Calculated properties

When BiInS3 (Pnma) is calculated with r2SCAN shifted to the HSE06 gap + spin-orbit coupling, the refractive index in the long-wavelength limit is 3.04, the high-frequency dielectric constant is 9.24, the optical constant n at 589 nm is 3.65, the long-wavelength birefringence is 0.229, the birefringence Δn at 589 nm is 0.442 and the absorption threshold for vertical transitions at α = 1 μm⁻¹ is 2.09 eV.
We ran hybrid DFT (HSE06) on FrCe2Br8 (P-1) and found that its calculated lowest direct bandgap is 0.31 eV.
We ran DFT (r2SCAN) on Rb2Cu2SnTe4 (Ibam) and found that its average volume per atom is 33.3 Å³ per atom.
When the (010) face of BeAl2Ta2O9 (Cc) is calculated with DFT (r2SCAN), the surface formation energy is 1.71 J/m2.
We ran DFT (PBEsol) on YCo2SiSb (I4mm) and found that its average volume per atom is 16.4 Å³ per atom.
We ran DFT (r2SCAN) on calciotantite (CaTa4O11) and found that its average volume per atom is 12.9 Å³ per atom. Experiment gives CaTa4O11 (P6322) a volume of 12.84 Å³/atom (diffraction).
We ran optB88-vdW on MoPt (P4/mmm) and found that its min. optical phonon freq. at Γ (imag. as negative) is 125.0 cm⁻¹.
When tetragonal Ga2AsP(001) [zincblende (100)] on a monoclinic Bi2O3(10-1) substrate is calculated with r2SCAN+rVV10, the work per unit area to separate the interface into two free surfaces is 0.89 J/m2, the shortest interatomic distance across the interface is 1.82 Å and the interface dipole barrier is 1.50 eV.